1. Ca₈Cu₂Ga (No. 8): DFT (r2SCAN) energy above hull 107 meV/atom, cohesive energy 2.54 eV/atom, states at Fermi level 0.59 per eV per atom, unenhanced Sommerfeld coefficient 15.3 mJ/(mol K²), density 2.49 g/cm³
2. NiPt (No. 35): DFT (r2SCAN) energy above hull 56 meV/atom, cohesive energy 5.24 eV/atom, states at Fermi level 0.95 per eV per atom, unenhanced Sommerfeld coefficient 4.50 mJ/(mol K²), density 15.87 g/cm³, formation energy with spin-orbit coupling -0.068 eV/atom [lab value: NiPt (P4/mmm): formation enthalpy = -19 kJ/mol (298 K, calorimetry); Pt0.5Ni0.5 (alloy, disordered fcc, Fm-3m): Sommerfeld coefficient = 12.81 mJ/(mol K²) (polycrystal, disordered, low-temperature specific heat)]
3. MgAgIn (P-6m2): DFT (r2SCAN) energy above hull 54 meV/atom, cohesive energy 2.43 eV/atom, states at Fermi level 0.28 per eV per atom, unenhanced Sommerfeld coefficient 1.98 mJ/(mol K²), density 6.57 g/cm³
4. SrYRh₂In₄ (No. 38): DFT (r2SCAN) energy above hull 42 meV/atom, cohesive energy 3.94 eV/atom, states at Fermi level 0.49 per eV per atom, unenhanced Sommerfeld coefficient 9.36 mJ/(mol K²), density 7.72 g/cm³